## CoRuV<sub>6</sub> (Pm-3)
r2SCAN+rVV10 results
atomic volume: 13 Å³/atom

## La<sub>4</sub>Ge<sub>3</sub>S<sub>12</sub> (R3c)
r²SCAN results
ion-clamped dielectric constant: 6.42
ionic contribution to the dielectric constant: 16.2
index of refraction: 2.53
birefringence: 0.009
R (below E<sub>g</sub>): 0.188
α<sub>e</sub>: 69.4 Å³ per formula unit

## AuCuBa<sub>2</sub>N (P4/mmm)
r2SCAN+rVV10 results
5p-projected electron count per Ba site in the occupied bands: 6.0
mean energy of the filled barium 5p states measured from the Fermi level: -13.86 eV
3d-projected electron count per Cu site in the occupied bands: 9.5
mean energy of the filled copper 3d states measured from the Fermi level: -3.45 eV
5d-projected electron count per Au site in the occupied bands: 9.8
mean energy of the filled gold 5d states measured from the Fermi level: -4.83 eV

## K<sub>2</sub>CrCO<sub>7</sub>P (P2<sub>1</sub>/m)
r2SCAN+U results
mean combined spin moment of each Cr atom and the polarization it induces: 3 μB

## Rh<sub>4</sub>SiP (R-3m)
r²SCAN results
R at λ = 450 nm: 55 %
R at λ = 550 nm: 50 %
R at λ = 633 nm: 49 %
R at λ = 650 nm: 54 %

## indium tribromide (C2/m)
LDA results
atomic volume: 29 Å³/atom
observed: volume 30.33 Å³/atom (diffraction)

## Cu2ZnSiTe2S2 (C2), Si vacancy
HSE06 results
trap level E<sub>t</sub> − E<sub>v</sub> (-3/-4): 1.78 eV
trap depth E<sub>c</sub> − E<sub>t</sub> (-3/-4): 0.00 eV

## FeCoSr<sub>4</sub>N<sub>4</sub> (P2<sub>1</sub>/m)
r²SCAN results
heat of formation: -0.7 eV atom⁻¹

## Ag3VSeS3 (R3m)
r2SCAN+rVV10 results
remark: without LO-TO splitting
highest Γ-point phonon frequency: 396 cm⁻¹

## magnesium carbodiimide (I-42d)
r²SCAN results
heat of formation: -0.7 eV atom⁻¹
observed: MgCN2 (R-3m): formation enthalpy -61 kcal/mol, or -0.661 eV/atom (298 K)

## BiCuSrSe<sub>3</sub> (P2<sub>1</sub>/m)
PET-OMAD-S+D3(BJ) (machine-learned potential) results
bulk modulus B<sub>0</sub>: 49 GPa

## ordered Cs<sub>0.5</sub>Rb<sub>1.5</sub>Se (Pmc2<sub>1</sub>)
r2SCAN+rVV10 shifted to the HSE06 gap results
zero-frequency electronic refractive index: 1.93
ion-clamped dielectric constant: 3.74
refractive index at 589 nm: 2.04
birefringence in the long-wavelength limit: 0.019
birefringence value (Δn) at λ = 589 nm: 0.026
Abbe number V<sub>d</sub>: 11

## Rb3ScCr2S6 (C2/m)
r²SCAN results
atomic volume: 23 Å³/atom

## IrZrGe (Pnma)
r²SCAN results
atomic volume: 17 Å³/atom

## Bi2Cr3O8 (P63mc)
r2SCAN+U results
atomic volume: 14 Å³/atom

## TiNbIr2 (P4/mmm), (212) surface
r²SCAN results
work function Φ: 4.0 eV